Computed values

In the lab, O4PV (Cmcm) shows a Néel temperature of 25.5 K (into an incommensurate order, by neutron diffraction, on a powder). r2SCAN+U gives orthorhombic O4PV in Pnma an antiferromagnetic-to-paramagnetic transition temperature of 28 K, a magnetic ordering temperature in the mean-field approximation of 41 K, a Weiss temperature θW of 27 K, a magnon band width of 19 meV, a maximum spin-wave velocity of 1.8 km s⁻¹ and a lowest magnon velocity of 1.3 km s⁻¹.
r2SCAN+U gives monoclinic CaO8P2V in C2/m an antiferromagnetic-to-paramagnetic transition temperature of 1.8 K, a magnetic ordering temperature in the mean-field approximation of 10 K and a Weiss temperature θW of -8.4 K.
Measurements on HO2SrV (P4/mmm) find a Néel temperature of 378 K. r2SCAN meta-GGA gives tetragonal HO2SrV in P4/mmm an antiferromagnetic-to-paramagnetic transition temperature of 428 K, a magnetic ordering temperature in the mean-field approximation of 646 K, a Weiss temperature θW of -551 K, a magnon band width of 179 meV, a maximum spin-wave velocity of 67 km s⁻¹ and a lowest magnon velocity of 26 km s⁻¹.
r2SCAN+rVV10 gives orthorhombic BaCuGdSeTe2 in Cmcm an antiferromagnetic-to-paramagnetic transition temperature of 1.3 K, a magnetic ordering temperature in the mean-field approximation of 3.3 K, a Weiss temperature θW of -3.3 K, a magnon band width of 0.25 meV and a maximum spin-wave velocity of 0.20 km s⁻¹.
r2SCAN+rVV10 predicts that orthorhombic GdS3TlZn in Cmcm has an antiferromagnetic-to-paramagnetic transition temperature of 3.4 K, a magnetic ordering temperature in the mean-field approximation of 9.4 K, a Weiss temperature θW of -9.7 K, a magnon band width of 0.71 meV and a maximum spin-wave velocity of 0.36 km s⁻¹.
r2SCAN+U gives orthorhombic CoO4P in Pna21 an antiferromagnetic-to-paramagnetic transition temperature of 47 K, a magnetic ordering temperature in the mean-field approximation of 68 K, a Weiss temperature θW of -88 K, a magnon band width of 10 meV, a maximum spin-wave velocity of 5.1 km s⁻¹ and a lowest magnon velocity of 2.6 km s⁻¹.
r2SCAN+U gives tetragonal Ba2InMoO6 in I4/mmm an antiferromagnetic-to-paramagnetic transition temperature of 11 K, a magnetic ordering temperature in the mean-field approximation of 28 K, a Weiss temperature θW of -30 K, a magnon band width of 14 meV and a maximum spin-wave velocity of 9.1 km s⁻¹.
r2SCAN meta-GGA predicts that monoclinic Cd2IrNa3O6 in C2/m has an antiferromagnetic-to-paramagnetic transition temperature of 174 K, a magnetic ordering temperature in the mean-field approximation of 268 K, a Weiss temperature θW of 226 K, a magnon band width of 124 meV, a maximum spin-wave velocity of 13 km s⁻¹ and a lowest magnon velocity of 4.4 km s⁻¹.
r2SCAN+U gives ZnMnGe2O6 in C2/c an antiferromagnetic-to-paramagnetic transition temperature of 5.7 K, a magnetic ordering temperature in the mean-field approximation of 8.3 K, a Weiss temperature θW of -4.2 K, a magnon band width of 1.1 meV, a maximum spin-wave velocity of 0.47 km s⁻¹ and a lowest magnon velocity of 0.21 km s⁻¹.
r2SCAN meta-GGA gives triclinic LaMnN3 in P-1 an antiferromagnetic-to-paramagnetic transition temperature of 828 K, a magnetic ordering temperature in the mean-field approximation of 2380 K, a Weiss temperature θW of 623 K, a magnon band width of 788 meV, a maximum spin-wave velocity of 140 km s⁻¹ and a lowest magnon velocity of 27 km s⁻¹.
In experiments on CuV2O6 (P-1), the Néel temperature is 22.6 K (for Cu, of the Cu moments, by nuclear magnetic resonance, on a powder). r2SCAN+U predicts that brannerite-type CuV2O6 in C2/m has an antiferromagnetic-to-paramagnetic transition temperature of 10 K, a magnetic ordering temperature in the mean-field approximation of 14 K, a Weiss temperature θW of -5.3 K, a magnon band width of 10 meV, a maximum spin-wave velocity of 4.2 km s⁻¹ and a lowest magnon velocity of 1.7 km s⁻¹.
r2SCAN+U gives monoclinic La2MgO6V in P21/c an antiferromagnetic-to-paramagnetic transition temperature of 3.6 K, a magnetic ordering temperature in the mean-field approximation of 9.1 K, a Weiss temperature θW of -8.2 K, a magnon band width of 4.9 meV and a maximum spin-wave velocity of 3.3 km s⁻¹.